r2SCAN+U gives FrMn(SeO4)2 (space group C2/m) a size of the spin moment per manganese atom with spin-orbit interaction included of 3.41 Bohr magnetons. r2SCAN+rVV10 shifted to the HSE06 gap predicts that RbLaZnS₃ (rubidium lanthanum zinc sulfide) (space group Cmcm, orthorhombic) has a na(589 nm) of 2.28, a real part of the refractive index for E ∥ b at 589 nm of 2.14 and a refractive index along the c axis at 589 nm of 2.28. r2SCAN + SOC predicts that LiSr₂Fe₂N₃ (lithium strontium iron nitride) (space group C2/c, monoclinic) has an orbital contribution to the Fe magnetic moment with spins oriented along [1 0 −0.69] of 0.031 Bohr magnetons and a Fe orbital moment for magnetization along the b axis of 0.035 Bohr magnetons. DFT (PBEsol) predicts that elpasolite K₂LiAlH₆ has a formation energy of -0.31 eV/atom. DFT (PBEsol) predicts that SnCGeSi₅ (space group Pmm2, orthorhombic) has a B0 of 90 GPa. r2SCAN + SOC gives C₁₅H₁₆O₄ (space group P2₁, monoclinic) an energy separation of the spin-split valence bands of 0.00 meV and a conduction-band spin splitting Δc of 0.00 meV. DFT (r2SCAN) gives MoNiP (molybdenum nickel phosphide) (space group P6̄2m, hexagonal) an average volume per atom of 12.1 Å3/atom. In the lab, MoNiP (P-62m) shows a volume of 12.24 Å³/atom (diffraction). rMGGAC gives ordered In₀.₂₅Ga₀.₇₅P₀.₅Sb₀.₅ (space group P3m1, trigonal) a theoretical direct gap Eg,dir of 0.461 eV. PBEsol+DMFT gives CdRh2Se4 (space group C2/m) a long-time d-shell moment in the paramagnet (maximum over sites) of 0.039 Bohr magnetons and a maximum instantaneous local moment of a d shell of 1.177 Bohr magnetons. hybrid DFT (HSE06) predicts that SnSSe (space group P6₃mc, hexagonal) ((0001) in-plane biaxial strain of +3%) has a theoretical direct gap Eg,dir of 1.416 eV. PBEsol+DMFT predicts that the Mo-Al compound MoAl₅ (space group P6₃22, hexagonal) has a long-time d-shell moment in the paramagnet (maximum over sites) of 0.085 Bohr magnetons and a maximum instantaneous local moment of a d shell of 1.728 Bohr magnetons. DFT (r2SCAN) gives YZrRh (space group Pnma) an imaginary part of the dielectric constant due to interband transitions at 0.5 eV of 70, an imaginary part of the dielectric constant due to interband transitions at 0.75 eV of 42, an imaginary part of the dielectric constant due to interband transitions at 1 eV of 27, an imaginary part of the dielectric constant due to interband transitions at 1.25 eV of 21, an imaginary part of the dielectric constant due to interband transitions at 1.5 eV of 19 and an imaginary part of the dielectric constant due to interband transitions at 2 eV of 16. hybrid DFT (HSE06) gives a missing O atom in stibioclaudetite (SbAsO₃) (Wyckoff position 4e at (0.14, 0.21, 0.57)) (remark: further charges may be stable) a transition level ε(2+/0) measured from the VBM of 1.69 eV, a transition level ε(2+/0) measured down from the CBM of 2.81 eV, a transition level ε(0/2-) measured from the VBM of 3.76 eV and a transition level ε(0/2-) measured down from the CBM of 0.74 eV. hybrid DFT (HSE06) predicts that the Ru-Cu-Pt-Al compound Ru₂Cu₃Pt₅Al₄ (space group Amm2, orthorhombic) (remark: doubtful: it includes the strain energy of another functional's geometry) has a RuCu₄Al₂–RuPt₄Al₂ mixing energy (I4mm endmembers as reference) of -159.1 meV atom⁻¹. DFT (r2SCAN) gives Sc₆SnSe₄ (scandium tin selenide) (space group Cmcm, orthorhombic) a per-atom electron population of the occupied Sc(3d) states of 1.9, a DOS-weighted average of E − EF over occupied Sc 3d states of -2.41 eV, a per-atom electron population of the occupied Sn(5s) states of 1.4, a DOS-weighted average of E − EF over occupied Sn 5s states of -7.78 eV, a per-atom electron population of the occupied Sn(5p) states of 3.4 and a DOS-weighted average of E − EF over occupied Sn 5p states of -2.35 eV. DFT (PBEsol) predicts that LaRhO₃ (lanthanum rhodium oxide) (space group Pnma, orthorhombic) has a theoretical band gap of 0.55 eV. In the lab, LaRhO3 (Pnma) shows a band gap of 1.35 eV.